* rock-salt RbBr (Fm-3m): GW (G0W0@PBE) computed smallest valence-to-conduction band gap at the same k-point 6.781 eV; vs measured: band gap = 7.4 eV (rocksalt)
* Na2HgO2 (I4/mmm), ε_biax = -4.5% in the (001) plane, all other strains zero: r2SCAN meta-GGA computed smallest valence-to-conduction band gap at the same k-point 1.883 eV
* Cs2NaInF6 (Fm-3m): WC computed smallest valence-to-conduction band gap at the same k-point 5.568 eV
* zinc-blende GaAs (F-43m), at 4 GPa: HSE06@PBE computed smallest valence-to-conduction band gap at the same k-point 1.713 eV; vs measured: GaAs (zincblende, F-43m) at ambient pressure: band gap = 1.42 eV (300 K, spectroscopic ellipsometry)
* AlN: GGA-PBE computed smallest valence-to-conduction band gap at the same k-point 4.196 eV; vs measured: band gap = 5.9 eV (hexagonal, 293 K)
* Na2Te (Fm-3m), at 3 GPa: GGA-PBEsol computed smallest valence-to-conduction band gap at the same k-point 2.341 eV
* MgO: r²SCAN+D4 computed smallest valence-to-conduction band gap at the same k-point 5.822 eV; vs measured: band gap = 7.8 eV (magnesia)
* ZnTe, under 0.5 GPa: DFT-LDA computed smallest valence-to-conduction band gap at the same k-point 1.389 eV; vs measured: ZnTe (sphalerite, F-43m) at ambient pressure: band gap = 2.2 eV
* LaOF (R-3m), on the lattice of YOF: DFT-LDA computed smallest valence-to-conduction band gap at the same k-point 4.255 eV
* Hf2N2S (P-3m1), under 9 GPa: HSE06@PBE computed smallest valence-to-conduction band gap at the same k-point 2.996 eV
* AlBAs2 (P3m1): GW (G0W0@PBE) computed smallest valence-to-conduction band gap at the same k-point 1.083 eV
* cubic perovskite BaSnO3: HSE06@PBE computed smallest valence-to-conduction band gap at the same k-point 3.010 eV; vs measured: smallest direct gap = 3.57 eV (cubic perovskite, single crystal, 300 K, STEM-EELS)
* AlSb (F-43m), +3% biaxial strain in the (110) plane: GW (G0W0@PBE) computed smallest valence-to-conduction band gap at the same k-point 1.657 eV; vs measured: unstrained AlSb (F-43m): smallest direct gap = 2.27 eV (300 K)
* fluorite CeO2, (001) plane strained biaxially by +2.25%: WC+SOC computed smallest valence-to-conduction band gap at the same k-point 1.775 eV; vs measured: unstrained CeO2 (fluorite, Fm-3m): smallest direct gap = 3.37 eV (powder, diffuse reflectance)
* BeZnS2 (P3m1), under uniaxial strain of +2% in the [0001] direction: LDA (VWN) computed smallest valence-to-conduction band gap at the same k-point 2.839 eV
* SrGaSnH (P3m1), +1.5% uniaxial strain along [0001]: HSE06@PBE computed smallest valence-to-conduction band gap at the same k-point 1.117 eV
* AlAs: HSE03 computed smallest valence-to-conduction band gap at the same k-point 2.659 eV; vs measured: smallest direct gap = 2.95 eV (zincblende, 300 K)
* antifluorite Rb2S, under uniaxial strain of +2.25% in the [001] direction: r2SCAN meta-GGA computed smallest valence-to-conduction band gap at the same k-point 2.688 eV
* NaYSe2 (R-3m), -1.6% biaxial strain in the (0001) plane: GGA-PBEsol computed smallest valence-to-conduction band gap at the same k-point 2.519 eV
* rock-salt CaSe (Fm-3m), (001) plane strained biaxially by +1%: HSE06@PBE computed smallest valence-to-conduction band gap at the same k-point 4.115 eV; vs measured: unstrained CaSe (NaCl type, Fm-3m): smallest direct gap = 4.9 eV (single crystal, 2 K, direct gap at X point)
* ScTaO4 (I-4m2): GGA-PBEsol computed smallest valence-to-conduction band gap at the same k-point 2.962 eV
* wurtzite InN (P63mc): PBE0 computed smallest valence-to-conduction band gap at the same k-point 1.421 eV; vs measured: band gap = 0.7 eV (wurtzite, 298 K, approximate)
* InSe, sheet, two layers, turned 180°, Se over a hollow: HSE06@PBE computed smallest valence-to-conduction band gap at the same k-point 1.625 eV
* Tl3AsSe2S (Cm): GW (G0W0@PBE) computed smallest valence-to-conduction band gap at the same k-point 1.469 eV
* GeBi2Sb2Se7 (P3m1): DFT-LDA (remark: doubtful: the gap is so narrow that the bands may be crossed or inverted) computed smallest valence-to-conduction band gap at the same k-point 0.063 eV
* CdAs2O6 (P-31m), under uniaxial strain of +2.25% in the [0001] direction: HSE06@PBE computed smallest valence-to-conduction band gap at the same k-point 4.247 eV
* cristobalite-type BPO4 (I-4): PBE+D3(BJ) computed smallest valence-to-conduction band gap at the same k-point 7.840 eV
* CdTe, under 3 GPa: GW (G0W0@PBEsol) computed smallest valence-to-conduction band gap at the same k-point 1.625 eV; vs measured: CdTe (F-43m): band gap = 1.4 eV (p-type electrode)
* NaCl-type BaS: HSE06@PBE computed smallest valence-to-conduction band gap at the same k-point 3.147 eV; vs measured: smallest direct gap = 3.94 eV (NaCl structure, 2 K, at X)
* 8H-ZnS, ε = +4.5% along [0001], all other strain components zero: r2SCAN meta-GGA computed smallest valence-to-conduction band gap at the same k-point 2.389 eV; vs measured: unstrained ZnS (8H, P63mc): band gap = 3.83 eV
* ordered Si0.5Sn0.5 (P-6m2): HSE06@PBE (remark: doubtful: the step to a band edge, which was taken from another method's bands, may not hold here) computed smallest valence-to-conduction band gap at the same k-point 0.598 eV
* MgZnSe2 (P3m1): GW (G0W0@PBE) computed smallest valence-to-conduction band gap at the same k-point 2.895 eV